DFT results

Calculations on antifluorite Mg2Sn (+2% biaxial strain in the (001) plane) with DFT-r2SCAN yield a DOS within ~0.2 eV of E_F of 0.035 states/eV per atom, a strain energy of 6.066 meV/atom and an average in-plane stress (tensile positive) of 1.805 GPa.

With DFT-PBEsol, we obtain for W7Ti in P-4m2, No. 115 a DOS within ~0.2 eV of E_F of 0.657 states/eV per atom.

With DFT-PBE, we obtain for WMo2Ru in Fm-3m, No. 225 a DOS within ~0.2 eV of E_F of 1.304 states/eV per atom, an average v_F of 3.537 10⁵ m/s, a polycrystalline shear modulus in the Voigt-Reuss-Hill approximation of 89.24 GPa, a modulus of elasticity (Hill average) of 241.2 GPa, a C11 of 357.3 GPa and a C12 of 227.3 GPa.

Calculations on AlB2-type VB2 (at 15 GPa) with DFT-PBEsol yield a DOS within ~0.2 eV of E_F of 0.365 states/eV per atom, an average v_F of 5.364 10⁵ m/s, a polycrystalline shear modulus in the Voigt-Reuss-Hill approximation of 289.9 GPa, a modulus of elasticity (Hill average) of 684.6 GPa, a C11 of 807.9 GPa and a C12 of 158.1 GPa. As measured, VB2 (P6/mmm) at ambient pressure has a Young's modulus of 510 GPa.

With DFT-PBE, we obtain for NbCoNiSi2 in I-4m2, No. 119 a DOS within ~0.2 eV of E_F of 0.606 states/eV per atom, a spin polarization near the Fermi level of 26.90 % and a maximum local spin moment of 0.274 μ_B.

With DFT-PBEsol, we obtain for MgSiPAs in R3m, No. 160 a DOS within ~0.2 eV of E_F of 0.367 states/eV per atom and an average v_F of 3.567 10⁵ m/s.

Calculations on hexagonal TiB2 with DFT-PBEsol yield a DOS within ~0.2 eV of E_F of 0.126 states/eV per atom, a (ρλ)_avg over directions of 23.45 10⁻¹⁶ Ω m² and a (ρλ)_ab of 21.43 10⁻¹⁶ Ω m².

With DFT-PBE, we obtain for CrCoB2 in Amm2, No. 38 a DOS within ~0.2 eV of E_F of 0.817 states/eV per atom and an average v_F of 2.102 10⁵ m/s.

With DFT-PBEsol, we obtain for TiZrN2 in P-6m2, No. 187 (on the lattice of HfZrN2) a DOS within ~0.2 eV of E_F of 0.315 states/eV per atom, a directionally averaged bare plasma frequency of 4.078 eV, a Drude ħω_p (ab-plane component) of 3.144 eV, an unscreened plasma frequency along c of 5.489 eV, a (ρλ)_avg over directions of 15.14 10⁻¹⁶ Ω m² and a (ρλ)_ab of 25.38 10⁻¹⁶ Ω m².

With PBE+D3(BJ), we obtain for Al in Fm-3m, No. 225 (-1% biaxial strain in the (110) plane) a DOS within ~0.2 eV of E_F of 0.392 states/eV per atom, an average v_F of 14.34 10⁵ m/s, a directionally averaged bare plasma frequency of 12.42 eV and a (ρλ)_avg over directions of 5.029 10⁻¹⁶ Ω m². In experiments on unstrained Al (Fm-3m), the plasma energy is 14.76 eV (Drude fit to measurements, epsilon infinity taken as 1) and the product of resistivity and mean free path is 7.6 10⁻¹⁶ Ω m² (single crystal, by Fuchs' model, residual resistivity against thickness).

Calculations on A15-type V3Ge with DFT-PBEsol yield a DOS within ~0.2 eV of E_F of 1.481 states/eV per atom.

Calculations on MoP in P-6m2, No. 187 (at 6 GPa) with DFT-r2SCAN yield a DOS within ~0.2 eV of E_F of 0.353 states/eV per atom, an average v_F of 6.667 10⁵ m/s, a directionally averaged bare plasma frequency of 5.649 eV, a Drude ħω_p (ab-plane component) of 5.321 eV, an unscreened plasma frequency along c of 6.253 eV and a (ρλ)_avg over directions of 11.27 10⁻¹⁶ Ω m².

Calculations on AuCu in P4/mmm, No. 123 (on the lattice of NiCu) with DFT-r2SCAN yield a DOS within ~0.2 eV of E_F of 0.190 states/eV per atom and an average v_F of 13.69 10⁵ m/s.

With DFT-PBE, we obtain for TaTiCo6 in P-6m2 a DOS within ~0.2 eV of E_F of 1.212 states/eV per atom.

Calculations on bcc Mo (+1.6% biaxial strain in the (001) plane, other dimensions held) with DFT (LDA) yield a DOS within ~0.2 eV of E_F of 0.642 states/eV per atom, an average v_F of 7.715 10⁵ m/s, a directionally averaged bare plasma frequency of 8.538 eV, a Drude ħω_p (ab-plane component) of 8.494 eV, an unscreened plasma frequency along c of 8.625 eV and a (ρλ)_avg over directions of 6.063 10⁻¹⁶ Ω m². Experimentally, Mo (Im-3m) has a product of resistivity and mean free path of 7.7 10⁻¹⁶ Ω m² (film, 295 K, by Fuchs' model, Fuchs-Sondheimer fit of resistivity against thickness). Experimentally, unstrained Mo (Im-3m) has a plasma energy of 7.5 eV, a plasma energy of 5.78 eV (from infrared Drude fit, optical) and a plasma energy of 7.46 eV (Drude fit by eye to infrared optical constants).

With DFT-PBEsol, we obtain for BiGaN2 in P-4m2, No. 115 a DOS within ~0.2 eV of E_F of 0.221 states/eV per atom and an average v_F of 3.721 10⁵ m/s.